- K2LaCl5 (#62): r2SCAN+rVV10 mean atomic volume 27.4 Å³/atom [experiment: volume = 28.29 Å³/atom (293 K, diffraction)]
- Al2BiSbO8 (#65): PBEsol mean atomic volume 10.8 Å³/atom
- BaAu4In4 (P42/nmc): r2SCAN mean atomic volume 24.6 Å³/atom
- TiTaAlC (#186): r2SCAN mean atomic volume 14.0 Å³/atom
- Y2Ni12P7 (P-6): r2SCAN+rVV10 mean atomic volume 12.1 Å³/atom
- Na3Gd(PO4)2 (P-1): r2SCAN mean atomic volume 12.1 Å³/atom
- CoBiTe (#31): PBEsol mean atomic volume 21.6 Å³/atom
- C9H6Cl4N4O2 (P-1): r2SCAN+rVV10 mean atomic volume 11.9 Å³/atom
- NbCuGe2 (#129): r2SCAN mean atomic volume 15.2 Å³/atom
- HfTa2Fe9 (#166): r2SCAN mean atomic volume 13.4 Å³/atom
- NiCu6 (#148): r2SCAN mean atomic volume 11.3 Å³/atom
- Sr22Nb10O47 (#1): r2SCANh mean atomic volume 15.4 Å³/atom
- AgAu6Al (#123): r2SCAN mean atomic volume 17.1 Å³/atom
- Sr3SnTe4 (#25), ε_[001] = +2%, uniaxial: r2SCAN mean atomic volume 37.3 Å³/atom
- CsNbWO6 (#74): r2SCAN mean atomic volume 15.6 Å³/atom
- FeCo14Zn (#38): r2SCAN mean atomic volume 10.9 Å³/atom
- CaHfAs2 (#166): r2SCAN mean atomic volume 22.7 Å³/atom
- MgYZn4 (Immm): r2SCAN mean atomic volume 18.5 Å³/atom
- AlB2-type YB2 (P6/mmm): rMS-RPBEl mean atomic volume 12.2 Å³/atom [experiment: volume = 11.98 Å³/atom (diffraction)]
- YBiFe6(BO3)8 (P2): r2SCAN+U mean atomic volume 10.1 Å³/atom
- ferric titanate (#63): r2SCAN+U mean atomic volume 11.5 Å³/atom [experiment: volume = 11.32 Å³/atom (diffraction)]
- HfNiAl2 (#63): r2SCAN mean atomic volume 15.3 Å³/atom
- YAgSe2 (#12), +0.5% (010) biaxial strain: LDA mean atomic volume 24.4 Å³/atom
- C5H9FN2O3 (#19): r2SCAN+rVV10 mean atomic volume 9.0 Å³/atom [experiment: volume = 9.20 Å³/atom (143 K, diffraction)]
- V2MoFe (#225): vdW-DF mean atomic volume 13.5 Å³/atom
- CsRb3Te2 (P-4m2): r2SCAN+D3(BJ) mean atomic volume 52.8 Å³/atom
- AgBSe2 (I-42d): r2SCAN mean atomic volume 19.1 Å³/atom
- Mg2SnPbPAs3 (#1): HSE06 mean atomic volume 27.7 Å³/atom
- CeNbO4I (#12): r2SCAN mean atomic volume 19.5 Å³/atom
- NaLaTeS (#166): r2SCAN+rVV10 mean atomic volume 30.1 Å³/atom
- V2Mo13 (P-1): r2SCAN mean atomic volume 15.3 Å³/atom
- manganese aluminum (#221), +2% (111) biaxial strain: r2SCAN mean atomic volume 14.5 Å³/atom